When SiGe4C3 (I-42m) (+4.5% biaxial strain in the (100) plane) is calculated with HSEsol, the calculated band gap is 0.8 eV.
When Sr4PbTe3Se2 (Cm) is calculated with DFT-r2SCAN, the density is 5.277 g/cm³, the mean distance to the nearest neighbour is 3.181 Å, the lattice constant a is 14.55 Å, the lattice constant b is 6.515 Å, the lattice constant c is 10.30 Å and the β of the conventional cell is 134.9 °.
We ran r²SCAN+rVV10 on Eu2Cd2As3 (C2/m) and found that its elastic constant (C46) is -3.3 GPa.
When Ba3Pd2Zn9 (Immm) is calculated with DFT-r2SCAN, the reflectance (450 nm) is 58 %, the reflectance (550 nm) is 63 %, the reflectance (633 nm) is 66 % and the reflectance (650 nm) is 66 %.
When CoAu2Ni2 (I4mm) is calculated with PBEsol+DMFT, the largest lasting moment of a d shell in the paramagnet is 1.511 μB and the largest instantaneous moment of a d shell is 1.813 μB.
We ran DFT-r2SCAN on TiGaAl (I41/amd) and found that its quadrupole coupling size (Ga) is 23.4 MHz, its highest NQR line (Ga) is 13.5 MHz, its field gradient Vzz (Al) is 2.66 ×10²¹ V/m², its field gradient's asymmetry (Al) is 0.81, its quadrupole coupling size (Al) is 9.44 MHz and its highest NQR line (Al) is 2.58 MHz.
We ran DFT-r2SCAN on Y3O3Se (R-3) (at 300 K) and found that its lattice thermal conductivity is 9.7 W/(m K), its isotopically pure lattice thermal conductivity is 9.8 W/(m K), its lattice thermal conductivity in 100 nm grains is 5.7 W/(m K), its lattice thermal diffusivity is 5.0 mm²/s, its isochoric heat capacity is 1.95 MJ/(m³ K) and its heat capacity weighted anharmonic linewidth percent of frequency is 1.2.
When ordered YNi4Si0.5Ge0.5 (Immm) is calculated with PET-OMat-S (machine-learned potential), the bulk modulus is 147 GPa.
When KYCdCl6 (P-31c) is calculated with DFT-HSE06, the calculated least direct gap is 5.78 eV and the calculated band gap with spin-orbit coupling is 5.76 eV.
We ran DFT-PBEsol on Pt2Ni2AgRu3 (Amm2) (remark: doubtful: it relaxed to a cell whose proportions differ from the given one's by over 8%) and found that its volume is 13 Å³/atom.
When Nb3AsTe3 (P63/m) is calculated with DFT-r2SCAN (remark: without LO-TO splitting), the highest zone-center phonon is 247 cm-1.
When gallium(II) sulfide (R-3m) is calculated with PBEsol on HSE06 bands+SOC (remark: doubtful), the hole mobility at 300 K (in the basal plane) is 20.72 cm²/(V s), the hole mobility at 300 K (along c) is 161.8 cm²/(V s), the hole mobility at 300 K (along the stress) is 20.72 cm²/(V s) and the hole mobility at 300 K (across the stress, on average) is 91.28 cm²/(V s). Experimentally, GaS (P63/mmc) has a hole mobility of 80 cm²/(V s), a hole mobility of 5 cm²/(V s) (single crystal, 298 K, Hall mobility, p-type, under illumination, photo-Hall effect) and a hole mobility of 80 cm²/(V s) (295 K).